Calculated properties

trigonal PbPO₃F (space group P3₁) / at 0 K, r2SCAN / maximum clamped Pockels coefficient r^S: 2.12 pm/V / n³r^S in the optimum orientation: 9.3 pm/V / maximum clamped n³r/ε (ε along the applied field): 0.87 pm/V
Ti2AlB2 (space group R-3m) / r2SCAN+rVV10 / calculated density: 3.99 g/cc / energy relative to the most stable decomposition products: 68 meV atom⁻¹ / E_coh per atom: 6.02 eV per atom / total DOS at the Fermi energy: 0.28 per eV per atom
tetragonal K₂MnCl₂F₄ (space group I4/mmm) / r2SCAN / cell volume per atom: 21 Å³ per atom
tetragonal copper tungsten selenide (Cu₂WSe₄) (space group I4̄2m) / HSE06 / calculated minimum direct band gap: 2.28 eV
triclinic Hg₂MoO₂F₄ (space group P1) / r2SCAN+rVV10 / formation energy from the elements: -2.0 eV per atom
LiIO3 (space group P3), W substituting for I, 1 in 6 / SCAN (remark: doubtful: it includes the strain energy of another functional's geometry) / ΔE_sub: -3.8 eV
trigonal Li₂ZnS₂ (space group P3m1) / r2SCAN / magnetic moment: 0.0 μB/atom
tetragonal BTaO₄(110) surface (space group I4₁/amd), 13.2 Å film / PBEsol / surface electron affinity χ: 4.7 eV
rhombohedral silver bismuth diselenide / PBE / formation energy from the elements: -0.3 eV per atom; vs experimental value: AgBiSe2 (P-3m1): formation enthalpy -94.1 kJ/mol (298 K, EMF)
monoclinic LiCoBO₃ (space group Cc), double counting: following, kelvin: 600 / PBEsol+DMFT at 600 K, paramagnetic / E_g (DMFT, paramagnetic): 4.3 eV / largest long-lived local moment of the paramagnet along a single axis from dynamical mean-field theory: 2.9 μB / maximum DMFT instantaneous local moment √⟨m_z²⟩: 2.89 μB
GeSi2O6 (space group C2), Al substituting for Ge, 1 in 4 / HSE06 / calculated widest band gap in the vicinity of the Fermi level: 5.664 eV / calculated energy of the lowest unoccupied state relative to the highest occupied state: 0.602 eV / total magnetization of the cell: 1 μB / largest atomic spin magnetic moment: 0.250 μB
MoTeSe (space group P63mc) / rev-vdW-DF2 / cell volume per atom: 23 Å³ per atom
orthorhombic Cs₂PdI₂Br₄ (space group Imm2) / r2SCAN+rVV10 / magnetic moment: 0.0 μB/atom
monoclinic Gd₃InO₆ (space group C2/m) / the learned potential PET-OMATPES, at its own relaxed structure and not DFT's / MLIP-relaxed volume: 14.00 Å³ per atom / MLFF-predicted E_form after MLFF relaxation: -3.232 eV per atom / ML-potential decomposition energy (negative if stable, all structures relaxed with the same potential): 30 meV atom⁻¹
antifluorite dimagnesium plumbide / PBEsol / isotropic Poisson ratio (VRH): 0.245 / longitudinal wave velocity of the polycrystalline aggregate: 3.647 km/s / transverse acoustic velocity v_T in polycrystalline form: 2.120 km/s / Θ_D (elastic): 234.8 K; vs experimental value: Poisson's ratio 0.21, Debye temperature 244 K (300 K)
orthorhombic BaSr₂PbSe₄ (space group Pmmm) / HSE06 / calculated E_gap: 2.5 eV
tetragonal ScIrSi₃ (space group I4mm) / r2SCAN / electron-phonon resistivity at 300 K: 36 uOhm cm
AlB2-type tantalum diboride (space group P6/mmm), +5.4% shear strain between [1-100] and [0001] / PBEsol (remark: without LO-TO splitting) / top zone-centre optical mode: 823 1/cm
B2 PdCu, +1.5% biaxial strain in the (110) plane / PBEsol / cell volume per atom: 13 Å³ per atom; vs experimental value: unstrained PdCu (Pm-3m): volume 13.34 Å³/atom (diffraction)
monoclinic Tl₂AgTaS₄ (space group C2/c) / r2SCAN+rVV10 / calculated density: 6.41 g/cc / energy relative to the most stable decomposition products: 5 meV atom⁻¹ / E_coh per atom: 4.28 eV per atom
MoSe₂:Nb ([Nb] = 10^20 cm⁻³, growth temperature 1100 °C, anion share 0.9) / VASP (PBEsol with hybrid band edges) / log10 of the free hole concentration p in cm⁻³: 19.07 / log₁₀ of the solubility C_sol in cm⁻³: 20.58 / thermodynamic supersaturation: -0.450 eV
hexagonal ordered W₀.₅Mo₀.₅Se₂ (space group P6̄m2), +2% biaxial strain in the (0001) plane, other dimensions held / PBE+D3(BJ) (remark: doubtful) / effective mass of electrons: 0.57 m0
triclinic Sr₂CmTaO₆ (space group P1) / r2SCAN / calculated E_gap: 3.3 eV
cubic Sc₂TcSi (space group Fm3̄m) / isotropic Eliashberg theory in PBEsol / isotropic Migdal–Eliashberg critical temperature: 0.2 K